First-principles data

[LDA] LaSO3Cl (P21/m): volume = 21.7 Å³/atom
[SCAN] ordered AlAs0.5Sb0.5 (P3m1), under 1 GPa: volume = 25.6 Å³/atom
[r2SCAN+rVV10] RbMg4P3 (P4/mmm): volume = 24.0 Å³/atom
[HSE] Ag2CuSn (Pmmm) (remark: doubtful: it relaxed to a cell whose proportions differ from the given one's by over 8%): volume = 17.8 Å³/atom
[r2SCAN+D4] Lu2HfS5 (C2/m): volume = 23.5 Å³/atom
[r2SCAN+rVV10] KSeH (R3m): volume = 24.9 Å³/atom
[r2SCAN+rVV10] LaRhSb (P63/mmc): volume = 24.8 Å³/atom
[HSEsol] ordered GeTe0.75Se0.25 (R3m): volume = 25.6 Å³/atom
[r2SCAN+rVV10] D03 Fe3Ga: volume = 12.0 Å³/atom [observed: Fe3Ga (Pm-3m): volume = 12.45 Å³/atom (diffraction)]
[r²SCAN] Ti4CuC2Sb (P-6m2): volume = 13.9 Å³/atom
[HISS] PtHg2Zn3 (P4/mmm): volume = 17.2 Å³/atom
[BEEF-vdW] L11 PdAg (R-3m): volume = 17.0 Å³/atom